{"compound": "V2O3(OH)2", "space_group": "C2/m", "method": "r²SCAN+U+rVV10 and HSE06", "highest polar LO phonon frequency [1/cm]": 3189}
{"compound": "C20H28Cd3N2O20", "space_group": "P-1", "method": "r²SCAN+rVV10", "bulk modulus B_0 [GPa]": 32}
{"compound": "film of crystalline V3Al on a-HfO2, with 7 interfacial O atoms per nm²", "method": "r²SCAN with HSE06 band edges", "remark": "a learned potential made the glass; doubtful", "p-type Schottky barrier height [eV]": 4.016}
{"compound": "Cu2Al3", "space_group": "P-3m1", "method": "vdW-DF-cx", "volume per atom [Å³/atom]": 15}
{"compound": "matlockite-type SrClF", "space_group": "P4/nmm", "system": "antisite Cl on the F sublattice (ClF)", "method": "r²SCAN with HSE06 band edges", "remark": "further charges may be stable", "free-to-bound emission linewidth at 300 K (electron capture in charge state +1) [eV]": 0.70}
{"compound": "SrBiGaO4", "space_group": "Cmcm", "method": "r²SCAN", "average partial charge on strontium by Bader partitioning [e]": 1.65, "average partial charge on bismuth by Bader partitioning [e]": 1.84, "average partial charge on gallium by Bader partitioning [e]": 1.85, "average partial charge on oxygen by Bader partitioning [e]": -1.33}
{"compound": "NbNi6Ga", "space_group": "P4/mmm", "method": "r²SCAN", "hyperbolic bandwidth [eV]": 0.00, "mean interband ε″ (800–2500 nm)": 53}
{"compound": "CdI2-type VBr2", "system": "two-dimensional structure, 2 layers", "method": "PBEsol+DMFT", "remark": "not the ground state", "maximum long-time d-shell magnetic moment in the paramagnetic phase [μB]": 2.993, "largest instantaneous d-shell magnetic moment [μB]": 3.076}
{"compound": "LiTmO2", "space_group": "Pnma", "method": "r²SCAN shifted to the HSE06 gap", "a-axis refractive index at 589 nm": 1.84, "index of refraction along b at a wavelength of 589 nm": 1.88, "n_c(589 nm)": 1.81}
{"compound": "Mg2Ru2Ge", "space_group": "P4/mbm", "method": "r²SCAN", "wavelength of the reflectance dip [nm]": 460, "reflectance at the dip minimum [%]": 39}
{"compound": "LiCa4B3N6", "space_group": "Im-3m", "method": "r²SCAN", "maximum phonon frequency [1/cm]": 1817, "highest zone-center longitudinal optical phonon frequency [1/cm]": 1795, "average phonon frequency [1/cm]": 467, "Debye temperature from the first moment of the phonon density of states [K]": 895, "largest frequency gap in the phonon band structure [1/cm]": 656, "zero-point energy [meV per atom]": 86.8}
{"compound": "Mg7Si2O8(OH)6", "space_group": "P63", "method": "r²SCAN", "electron DOS mass m_de [m_e]": 0.43, "effective conduction band density of states (300 K) [cm^-3]": 7e+18, "energy offset of the second conduction band from the first [eV]": 1.65, "m_h* [m_e]": 17, "density of states effective mass of holes [m_e]": 21, "300 K effective density of valence-band states N_V [cm^-3]": 2.4e+21}
{"compound": "C22H28Br2N4O2PtS2", "space_group": "P-1", "method": "r²SCAN+rVV10 shifted to the HSE06 gap", "long-wavelength refractive index": 1.86, "electronic dielectric constant": 3.46, "optical constant n at 589 nm": 1.93, "birefringence Δn at long wavelengths": 0.331, "birefringence value (Δn) at λ = 589 nm": 0.394, "reciprocal dispersive power": 15}
{"compound": "TaW", "space_group": "Fd-3m", "method": "r²SCAN", "superconducting pairing gap [meV]": 0.041, "London penetration depth λ_L [nm]": 30, "superconducting coherence length [nm]": 2700, "phonon-enhanced Sommerfeld coefficient [mJ/(K² mol of formula units)]": 4.8, "sum of the spin-up and spin-down DOS at the Fermi energy [per eV per atom]": 0.72, "ω_p [eV]": 7.9}
{"compound": "NaNp2Cl8", "space_group": "C2/m", "method": "r²SCAN+U", "opposite-spin valence band edge below the VBM [eV]": 1.58, "conduction band edge splitting ΔE_c between spin channels [eV]": 2.41}
{"compound": "Cs3LaBi2S6", "space_group": "C2/m", "method": "r²SCAN", "r²SCAN energy gap without spin-orbit interaction [eV]": 2.52}
{"compound": "MgHg", "space_group": "Pm-3m", "method": "r²SCAN", "volume per atom [Å³/atom]": 20, "observed": "volume 20.35 Å³/atom (diffraction)"}
{"compound": "C10H14CoN8O2", "space_group": "P-1", "method": "r²SCAN+rVV10", "theoretical minimum vertical gap between the valence and conduction bands [eV]": 1.66}
{"compound": "Ca4Ni4Ga", "space_group": "C2/m", "method": "MACE-MPA-0 (machine-learned potential)", "remark": "without LO-TO splitting", "top zone-centre optical mode [1/cm]": 203}
{"compound": "Si4CGe3", "space_group": "P-4m2", "method": "PET-OMat-S (machine-learned potential)", "lowest optical phonon frequency at Γ (imaginary shown as negative) [1/cm]": 85.15}
{"compound": "B1 HfN", "system": "dilute Sc at the Hf position (ScHf)", "method": "r²SCAN", "remark": "with a chemical potential of -1.16 eV for the replaced atom", "enthalpy of solution from the pure element [eV]": -2.19}
{"compound": "Y5CN4", "space_group": "R-3m", "method": "PET-OMat-S (machine-learned potential)", "volume per atom [Å³/atom]": 15}
{"compound": "Hf2PtZn", "space_group": "P4/mmm", "method": "r²SCAN", "L*": 79, "CIELAB red-green coordinate a*": 1, "color parameter b*": 9, "CIELAB chroma C*": 9}
{"compound": "TlCoCrSe3", "space_group": "P21/m", "method": "r²SCAN", "theoretical minimum vertical gap between the valence and conduction bands [eV]": 0.52, "theoretical electronic band gap E_g with SOC included [eV]": 0.31}